{"compound": "F7LaSn", "space_group": "P21/c", "method": "DFT-r2SCAN", "elastic stiffness C44 [GPa]": 50.4, "elastic stiffness C55 [GPa]": 36.8, "elastic stiffness C66 [GPa]": 29.8, "elastic stiffness C15 [GPa]": 19.0, "elastic stiffness C25 [GPa]": -12.7, "elastic stiffness C35 [GPa]": 3.4}
{"compound": "MoSiGe", "space_group": "P3212", "method": "WC", "theoretical band gap [eV]": 0.00}
{"compound": "F-43m AlSb(110)/F-43m BeSe(110) junction", "method": "r²SCAN+rVV10 with HSE06 band edges", "VBO (AlSb − BeSe) [eV]": 1.07, "CBO (AlSb − BeSe) [eV]": -0.711}
{"compound": "CrF5In2", "space_group": "P-1", "method": "r²SCAN+U+rVV10", "rms displacement of F along the a axis at 298 K [Å]": 0.137, "√⟨u_b²⟩ of F at 298 K [Å]": 0.130, "u_rms of F along c at 298 K [Å]": 0.147}
{"compound": "niobium monosulfide", "space_group": "Cm", "method": "DFT-r2SCAN", "optical dielectric constant (real part, 633 nm)": 11, "imaginary part of the dielectric constant at a wavelength of 633 nm": 22}
{"compound": "cesium tetrathioarsenate", "space_group": "Pnma", "system": "S on the As site", "method": "r²SCAN+rVV10 with HSE06 band edges", "number of unpaired electrons (q = +1)": 0.00, "number of unpaired electrons (q = 0)": 1, "number of unpaired electrons (q = -1)": 0.00}
{"compound": "Li4Sb2Sr", "space_group": "R-3m", "system": "shear strain of +3% between the [1-100] and [0001] directions", "method": "DFT-r2SCAN", "lowest Γ-point phonon frequency excluding acoustic modes (imaginary reported as negative) [cm^-1]": 66.55}
{"compound": "thallium carbodiimide", "space_group": "P-1", "method": "HSE06+D3", "total magnetic moment per atom [μB/atom]": 0.00}
{"compound": "BeIn2S4", "space_group": "Pc", "method": "r²SCAN+rVV10", "bulk elastic modulus [GPa]": 44}
{"compound": "BZO", "space_group": "I4/mcm", "system": "shear strain of +1.5% between the [110] and [001] directions", "measured": "unstrained BaZrO3 (Pm-3m): electronic permittivity = 4", "method": "DFT-r2SCAN", "lowest Γ-point phonon frequency excluding acoustic modes (imaginary reported as negative) [cm^-1]": 29.21, "ε∞ (isotropic average)": 4.485, "long-wavelength index of refraction (isotropic average)": 2.118}
{"compound": "S2Se3Sn6Te", "space_group": "C2/m", "method": "r²SCAN+rVV10", "DOS at EF with SOC [per eV per atom]": 0.04}
{"compound": "C40 vanadium disilicide", "measured": "volume = 12.82 Å³/atom (diffraction)", "method": "DFT-PBEsol", "average volume per atom [Å³/atom]": 12.5}